Simulation summary

We ran r2SCAN on orthorhombic Li1 O4 Rb4 Tl1 (I222) and found that its ΔHf is -1.27 eV/atom. We ran r2SCAN+rVV10 on Na2ZnGeSe4 (I-4) and found that its calculated smallest direct gap is 2.15 eV. When YRu2RhB2 (Cmmm) is calculated with r2SCAN, the ΔHf is -0.62 eV/atom. We ran LDA on zinc selenide (ZnSe) and found that its hole eff. mass (directional harmonic avg.) is 0.224 m_e. As measured, ZnSe (F-43m) has a hole mass of 0.6 m_e (zincblende, 300 K). When orthorhombic Cu1 O4 Y2 (Cmce) is calculated with r2SCAN, the mass per unit volume is 5.80 g/cm^3, the formation energy with respect to competing phases is 16 meV/atom and the cohesive energy of the solid is 6.32 eV/atom. We ran PBEsol on rhombohedral Ag1 Al1 (R-3m) and found that its lattice parameter a is 2.915 Å, its unit-cell edge length c is 26.57 Å, its mass per unit volume is 6.872 g/cm^3 and its average nearest-neighbour interatomic distance is 2.718 Å. In experiments on it, a = 2.975, c = 26.884 Å (diffraction). When GaAlN2 (P3m1) (on the lattice of InAlN2) is calculated with PBEsol, the hole eff. mass (directional harmonic avg.) is 0.454 m_e. We ran r2SCAN+rVV10 on MgSiO2(OH)2 (Pm) and found that its mass per unit volume is 3.43 g/cm^3, its formation energy with respect to competing phases is 114 meV/atom and its cohesive energy of the solid is 5.09 eV/atom. Experimentally, MgSiO2(OH)2 (phase H, Pnnm) has a density of 3.47 g/cm³.